First-principles data

formula & space group & case & experiment & functional & remark & result \\
\hline
ordered Mg0.5Zn0.5Se & Pmn21 & (010) surface, outermost layer ZnSe, subsurface ZnSe, from the bulk band edges & - & HSE06 & - & surface EA 3.69 eV \\
c-Zr3N4 & I-43d & +2% biaxial strain in (001), no Poisson relaxation & - & HSE06 & - & lowest optical phonon frequency at Γ (imaginary shown as negative) 114.3 cm⁻¹ \\
Sc3Ge2 & P4/mbm & - & - & r2SCAN & - & ε″ (interband, 3 eV) 12; ε″ (interband, 5 eV) 11 \\
AgBiCr4O14 & I4 & - & - & r2SCAN + SOC & - & valence-band spin splitting Δ_v 26 meV; valence-band spin-splitting constant 0.09 eV Å; spin-splitting energy ΔE (CB) 30 meV \\
Pb2CoPuO6 & C2/m & - & - & r2SCAN+U & - & net magnetization 0.50 Bohr magnetons per atom \\
Bi3In5S12 & C2/m & Pb on Bi's site, site 4i at 0.45 0 0.29 & - & r2SCAN with HSE06 band edges & - & ε(-/+) − E_v 0.14 eV; E_c − ε(-/+) 1.95 eV \\
C6H4Ag2N8 & Pna21 & missing hydrogen atom, Wyck. 4a, frac. coords. 0.15 0.78 0.26 & - & HSE06 & - & ε(0/+) − E_v 0.01 eV; E_c − ε(0/+) 2.83 eV; ε(-/0) − E_v 1.33 eV; E_c − ε(-/0) 1.52 eV \\
P4/nmm TmOI(001) on Pmc21 ScAlN2(010) [wurtzite (10-10)] & - & - & - & r2SCAN+rVV10 with HSE06 band edges & 4f levels left out & VBO (film relative to the substrate) -2.09 eV; CBO (film relative to the substrate) -2.29 eV \\
I4/mmm XeF2(110) on P42/mnm TiO2(100) & - & - & - & r2SCAN+rVV10 with HSE06 band edges & - & VBO (film relative to the substrate) 0.382 eV; CBO (film relative to the substrate) 0.888 eV \\
Tl6TeI2Cl2 & C2/m & - & - & r2SCAN+rVV10 & - & convex hull distance ΔE_hull 61 meV atom⁻¹; cohesive energy (E_coh) 2.76 eV atom⁻¹; mass density 7.10 g/cm3; formation enthalpy with spin-orbit coupling -0.669 eV atom⁻¹ \\
Ba2CaBi2 & Ibam & - & - & r2SCAN+rVV10 & - & convex hull distance ΔE_hull 28 meV atom⁻¹; cohesive energy (E_coh) 3.48 eV atom⁻¹; mass density 5.62 g/cm3; formation enthalpy with spin-orbit coupling -1.110 eV atom⁻¹ \\
Cs2Mg5Sn3 & I4/mmm & - & - & r2SCAN & - & dip position in the reflection spectrum 440 nm; reflectance at the dip minimum 53 % \\
PuHSe & P-6m2 & - & - & r2SCAN & - & abs. cross section per particle volume (small sphere in water, 400–700 nm) 3.2 μm²/μm³; abs. cross section per particle volume (small sphere in water, 700–1350 nm) 4.9 μm²/μm³ \\
InSn2 & - & (001) surface slab, t ≈ 7 Å, outermost Sn atoms replaced with Pb & - & WC & - & calculated bandgap energy 0.00 eV \\
demicheleite-(Br) (BiSBr) & Pnma & - & formation enthalpy -168.2 kJ/mol, or -0.5811 eV/atom (powder, 298 K, decomposition pressure measurements) & r2SCANh & - & formation energy per atom -0.64 eV atom⁻¹ \\
Ti2TcO6 & P2/m & - & - & r2SCAN & - & mass density 5.03 g/cm3; energy relative to the most stable decomposition products 13 meV atom⁻¹; cohesive energy (E_coh) 6.39 eV atom⁻¹; N(E_F) 0.00 per eV per atom \\
LiPdPt6 & Fm-3m & - & - & r2SCAN & - & ε″ (interband, 3 eV) 10; ε″ (interband, 5 eV) 4.7 \\
Mg2AlCr3S8 & R-3m & transition: Néel & - & HSE06 fit to orders & - & MFA antiferromagnetic ordering temperature T_N by total-energy mapping with the HSE06 hybrid functional 165 K; θ_CW (HSE06, fit to magnetic configurations) 132 K; magnon band width W_mag (HSE06 fit to spin configurations) 46 meV; spin-wave speed c from a spin model fitted to HSE06 energies of magnetic orderings 2.8 km s⁻¹ \\
Li2B4O7 & I41cd & T = 600 K & - & r2SCAN & - & third-order force as a percentage of the second-order force for classical thermal displacements 16; percent of heat-carrying phonon scattering due to four-phonon processes 16; 100 × κ_C/(κ_P + κ_C) 54 \\
GeAsSe(001)/CdTe(110) heterointerface & - & - & - & r2SCAN+rVV10 with HSE06 band edges & - & VBO (film relative to the substrate) -0.50 eV; CBO (film relative to the substrate) 0.49 eV \\
bandylite (Cu[B(OH)4]Cl) & - & - & - & r2SCAN+U & - & avg. Bader charge (Cu) 1.31 e; avg. Bader charge (H) 0.62 e; avg. Bader charge (B) 2.45 e; avg. Bader charge (O) -1.37 e; avg. Bader charge (Cl) -0.74 e \\
amorphous 55In2O3–45Ga2O3 (mol%) & - & - & - & r2SCAN+rVV10 & a learned potential made the glass; this method failed its lab check; its conductivities tend to be low & Allen–Feldman thermal conductivity κ_AF at T = 100 K 0.458 W/m-K; Allen–Feldman thermal conductivity κ_AF at T = 150 K 0.606 W/m-K; Allen–Feldman thermal conductivity κ_AF at T = 200 K 0.706 W/m-K; Allen–Feldman thermal conductivity κ_AF at T = 250 K 0.776 W/m-K; Allen–Feldman thermal conductivity κ_AF at T = 400 K 0.882 W/m-K; Allen–Feldman thermal conductivity κ_AF at T = 500 K 0.914 W/m-K \\
Ca2Ni3O8 & C2/m & - & - & derived from AMSET without the carriers' screening of phonons (r2SCAN's bands fitted to HSE06's, with spin-orbit coupling), and from the phonons' Boltzmann equation (r2SCAN+U) & - & dimensionless figure of merit at 600 K, optimized over hole concentration, with the phonon thermal conductivity scaled from 300 K 0.0211 \\
SrSc4 & I4/mmm & - & - & r2SCAN & - & slope of ln(magnetic moment) vs. ln(volume) -0.26; K 36.7 GPa \\
K2Cd2STeSe & Cm & +0.75% isotropic strain within the (001) plane & - & CHGNet 0.3.0 (machine-learned potential) & - & strain energy 0.171 meV atom⁻¹; half-trace of the in-plane stress tensor (compression negative) 0.113 GPa \\
Ni3RuPt12 & P4/mmm & - & - & r2SCAN & - & (ρλ)_max (worst transport axis) 11.4 ×10⁻¹⁶ Ω m²; spin polarisation of the current 18 % \\
WIr3Co2 & C2/m & (110) surface, 10.1 Å film & - & r2SCAN & - & near-Fermi-level density of states (DOS, window half-width ≈ 0.2 eV) 0.916 states/eV per atom; near-E_F spin polarization -24.26 %; maximum site-projected spin moment 2.164 Bohr magnetons \\
Zr2Mn3Al & P63/mmc & - & - & r2SCAN & With all its spins parallel, the crystal lies 44 meV per spin above this order in r2SCAN, which is far more than in the model. So its spins don't follow the model, and none of these values can be relied on & ⟨μ_spin(Mn)⟩ within atomic spheres 3.29 Bohr magnetons \\
K2Sn(OH)6 & R-3 & electrons as charge carriers & - & r2SCAN + SOC & - & thermopower at 900 K for a doping level of 1e+18 cm⁻³ -530 μV K⁻¹; thermopower at 900 K for a doping level of 1e+19 cm⁻³ -333 μV K⁻¹; thermopower at 900 K for a doping level of 1e+20 cm⁻³ -152 μV K⁻¹ \\
Nb5Al & Cmmm & - & - & PBEsol & - & lowest optical phonon frequency at Γ (imaginary shown as negative) 105.4 cm⁻¹ \\
a-Hf18.18Si18.18O45.45N18.18 & - & interstitial sodium atom, arithmetic mean over sites & - & HSE06 & this method failed its lab check in oxides; a learned potential made the glass; the carrier often lies away from the defect & ε(0/+) − E_v 3.58 eV; E_c − ε(0/+) 0.80 eV \\
Ba2VN3 & Cmce & electron trapped by its own lattice distortion & - & r2SCAN & no self-trapped carrier was found & self-trapping energy 0.00 eV \\